Calculated properties

crystal  symmetry  functional  result  experimental value
Yb2Pd2In  P4/mbm, tetragonal  PBEsol  PBEsol orientation-averaged coefficient of linear thermal expansion α at 300 K in the full quasiharmonic approximation 16.1 ×10⁻⁶ K⁻¹; PBEsol thermal expansion mode cancellation ratio −α_neg/α_pos at 300 K 2 %  -
Sc2Os3Al  P6_3/mmc, hexagonal  PBEsol  PBEsol orientation-averaged coefficient of linear thermal expansion α at 300 K in the full quasiharmonic approximation 8.6 ×10⁻⁶ K⁻¹; PBEsol thermal expansion mode cancellation ratio −α_neg/α_pos at 300 K 0.0 %; mean linear CTE mismatch vs 8 × 10⁻⁶/K (300–1000 K, PBEsol) 0.7 ×10⁻⁶ K⁻¹  -
Ti3NbCN3  R3m, rhombohedral  PBEsol, fully quasi-harmonic  PBEsol orientation-averaged coefficient of linear thermal expansion α at 300 K in the full quasiharmonic approximation 7.3 ×10⁻⁶ K⁻¹  -
NbO  Pm-3m, cubic  PBEsol, fully quasi-harmonic  PBEsol orientation-averaged coefficient of linear thermal expansion α at 300 K in the full quasiharmonic approximation 5.4 ×10⁻⁶ K⁻¹  linear thermal expansion coefficient = 4.8 10⁻⁶/K (295 to 1123 K, quoted in a table)
SnP3  R-3m, rhombohedral  PBEsol  PBEsol orientation-averaged coefficient of linear thermal expansion α at 300 K in the full quasiharmonic approximation 11.8 ×10⁻⁶ K⁻¹; PBEsol thermal expansion mode cancellation ratio −α_neg/α_pos at 300 K 5 %  -
HgInSbTe  R3m, rhombohedral  PBEsol  PBEsol orientation-averaged coefficient of linear thermal expansion α at 300 K in the full quasiharmonic approximation 6.0 ×10⁻⁶ K⁻¹; PBEsol thermal expansion mode cancellation ratio −α_neg/α_pos at 300 K 44 %  -
NbNi2Be3  P6/mmm  PBEsol  PBEsol orientation-averaged coefficient of linear thermal expansion α at 300 K in the full quasiharmonic approximation 8.4 ×10⁻⁶ K⁻¹; absolute ratio of negative- to positive-Grüneisen mode contributions to thermal expansion at 300 K (PBEsol) 0.0 %  -
LiRhGe  P4/nmm, tetragonal  PBEsol, fully quasi-harmonic  PBEsol orientation-averaged coefficient of linear thermal expansion α at 300 K in the full quasiharmonic approximation 14.4 ×10⁻⁶ K⁻¹  -
ordered Hf0.2Zr0.8C  I4/m, tetragonal  PBEsol  PBEsol orientation-averaged coefficient of linear thermal expansion α at 300 K in the full quasiharmonic approximation 5.7 ×10⁻⁶ K⁻¹; PBEsol thermal expansion mode cancellation ratio −α_neg/α_pos at 300 K 0.0 %  -
YPdGe  Imm2, orthorhombic  PBEsol  PBEsol orientation-averaged coefficient of linear thermal expansion α at 300 K in the full quasiharmonic approximation 12.5 ×10⁻⁶ K⁻¹; PBEsol thermal expansion mode cancellation ratio −α_neg/α_pos at 300 K 0.0 %  -
Dy2NiAs2  P6_3/mmc, hexagonal  PBEsol  PBEsol orientation-averaged coefficient of linear thermal expansion α at 300 K in the full quasiharmonic approximation 8.1 ×10⁻⁶ K⁻¹; abs(mean α_L) (PBEsol, 300 K) 7.7 ×10⁻⁶ K⁻¹  -
Mo5Ge3C  P63/mcm  PBEsol  PBEsol orientation-averaged coefficient of linear thermal expansion α at 300 K in the full quasiharmonic approximation 7.2 ×10⁻⁶ K⁻¹; PBEsol thermal expansion mode cancellation ratio −α_neg/α_pos at 300 K 0.0 %  -
Zr2CN  P4/mmm, tetragonal  PBEsol, fully quasi-harmonic  PBEsol orientation-averaged coefficient of linear thermal expansion α at 300 K in the full quasiharmonic approximation 6.2 ×10⁻⁶ K⁻¹  -
CaBe2Ge2-type NdNi2As2  -  PBEsol  PBEsol orientation-averaged coefficient of linear thermal expansion α at 300 K in the full quasiharmonic approximation 13.2 ×10⁻⁶ K⁻¹; PBEsol thermal expansion mode cancellation ratio −α_neg/α_pos at 300 K 0.0 %  -
TbHg  Pm-3m, cubic  PBEsol  PBEsol orientation-averaged coefficient of linear thermal expansion α at 300 K in the full quasiharmonic approximation 14.2 ×10⁻⁶ K⁻¹; PBEsol thermal expansion mode cancellation ratio −α_neg/α_pos at 300 K 5 %; PBEsol-calculated average linear TEC mismatch with a 21 × 10⁻⁶ K⁻¹ target at T = 300 K 8.0 ×10⁻⁶ K⁻¹  -
YB2C  Pmma, orthorhombic  PBEsol, fully quasi-harmonic  PBEsol orientation-averaged coefficient of linear thermal expansion α at 300 K in the full quasiharmonic approximation 7.3 ×10⁻⁶ K⁻¹  -
Ti3Nb2Si3C  P6_3/mcm, hexagonal  PBEsol  PBEsol orientation-averaged coefficient of linear thermal expansion α at 300 K in the full quasiharmonic approximation 7.1 ×10⁻⁶ K⁻¹; PBEsol thermal expansion mode cancellation ratio −α_neg/α_pos at 300 K 0.0 %  -
Li11Sr2N5  Cmmm, orthorhombic  PBEsol  PBEsol orientation-averaged coefficient of linear thermal expansion α at 300 K in the full quasiharmonic approximation 13.4 ×10⁻⁶ K⁻¹; PBEsol thermal expansion mode cancellation ratio −α_neg/α_pos at 300 K 12 %  -
NaMgHgBi  F-43m, cubic  PBEsol  PBEsol orientation-averaged coefficient of linear thermal expansion α at 300 K in the full quasiharmonic approximation 33.2 ×10⁻⁶ K⁻¹; PBEsol thermal expansion mode cancellation ratio −α_neg/α_pos at 300 K 0.0 %; isentropic temperature-pressure coefficient (PBEsol, 300 K) 14.7 K/GPa  -
NaInBi2  P4/mmm, tetragonal  PBEsol, fully quasi-harmonic  PBEsol orientation-averaged coefficient of linear thermal expansion α at 300 K in the full quasiharmonic approximation 33.7 ×10⁻⁶ K⁻¹  -
LaPtCu  P6_3/mmc, hexagonal  PBEsol  PBEsol orientation-averaged coefficient of linear thermal expansion α at 300 K in the full quasiharmonic approximation 9.7 ×10⁻⁶ K⁻¹; PBEsol thermal expansion mode cancellation ratio −α_neg/α_pos at 300 K 4 %  -
CsLuZn3Te5  R3m  PBEsol  PBEsol orientation-averaged coefficient of linear thermal expansion α at 300 K in the full quasiharmonic approximation 12.0 ×10⁻⁶ K⁻¹; PBEsol thermal expansion mode cancellation ratio −α_neg/α_pos at 300 K 7 %  -
Tl2PbSb  P4/nmm, tetragonal  PBEsol  PBEsol orientation-averaged coefficient of linear thermal expansion α at 300 K in the full quasiharmonic approximation 53.6 ×10⁻⁶ K⁻¹; absolute ratio of negative- to positive-Grüneisen mode contributions to thermal expansion at 300 K (PBEsol) 0.0 %  -
Nd4N3S  Pm-3m, cubic  PBEsol  PBEsol orientation-averaged coefficient of linear thermal expansion α at 300 K in the full quasiharmonic approximation 18.2 ×10⁻⁶ K⁻¹; PBEsol thermal expansion mode cancellation ratio −α_neg/α_pos at 300 K 0.0 %  -